Simulation summary

Experiment gives CrB2 (P6/mmm) an ordered moment of 0.5 μB (for Cr, in a cycloidal order, by neutron scattering, on a very thin sample).
Q: What does revPBE give for AlB2-type CrB2 (P6/mmm)?
A: The spin moment of Cr is 1.33 μB.

Experiment gives Cr (Im-3m) an ordered moment of 0.4 μB (for Cr, bulk).
Task: estimate the rev-vdW-DF2 result for bcc chromium.
Answer: spin moment of Cr 0.76 μB